AsTeSe₃ (P2₁/m, no. 11) by r2SCAN+rVV10 -> electrons per atom (filled shells, As 4s) 1.9, band centre from the Fermi level (filled shells, As 4s) -10.67 eV, electrons per atom (filled shells, As 4p) 2.8, electrons per atom (filled shells, Te 5s) 2.0, band centre from the Fermi level (filled shells, Te 5s) -11.50 eV, electrons per atom (filled shells, Te 5p) 3.5
Cs₃H₂I₃ (P1̄, no. 2) by r2SCAN+rVV10 -> distance to the next valence band 0.01 eV
ZnMg₃N₂O (P4/mmm, no. 123) by HSE -> mean electron mass 0.49 electron masses
Ga₃CuAs₂Se₂ (P4̄m2, no. 115), missing Ga atom (v_Ga), 1d site at (0, 0, 0.5), at the chemical potential limit giving the lowest defect formation energy by r2SCAN with HSE06 band edges -> formation energy with Fermi level at valence band top (charge -3) 3.65 eV
(112̄)-oriented Cd₂Na₁₃ surface (P1̄, no. 2) by r2SCAN+rVV10 -> work function 2.94 eV
YSi (Cmcm, no. 63) by r²SCAN (remark: metallic, and in good metals electrons carry most of the heat) -> bulk over shear modulus 1.36, longitudinal sound speed 6.31 km/s, transverse sound speed 3.85 km/s, mean sound speed 4.25 km/s, Debye temperature 453 K, minimum lattice thermal conductivity 1.0 W/(m K)
Pm-3n V3Si(110) on F-43m GaAs(110) by r2SCAN+rVV10 (remark: this method failed a lab check: work of separation) -> work of separation 3.38 J/m²
Fe₃N (C222₁, no. 20) by r²SCAN -> bulk modulus 170 GPa [expt.: Fe3N (P6322): bulk modulus = 154 GPa (powder, synchrotron X-ray diffraction in a diamond anvil cell)]
AgYCaTe₃ (Cmcm, no. 63) by r2SCAN+rVV10 -> energy above hull 27 meV/atom, cohesive energy 4.21 eV/atom, density 5.86 g/cm³, formation energy with spin-orbit coupling -1.329 eV/atom
Y₂GeTaN₅ (Cmc2₁, no. 36) by r²SCAN (remark: has imaginary modes; without LO-TO splitting) -> top optical phonon 825 cm⁻¹
Rb3La3NpSe8 (R-3m) by r2SCAN+rVV10 -> mean Bader charge (Rb) 0.80 e, mean Bader charge (La) 1.86 e, mean Bader charge (Np) 1.93 e, mean Bader charge (Se) -1.24 e
Al₄MnCa (Pmma, no. 51) by r²SCAN -> mean Bader charge (Ca) 1.30 e, mean Bader charge (Mn) -2.98 e, mean Bader charge (Al) 0.42 e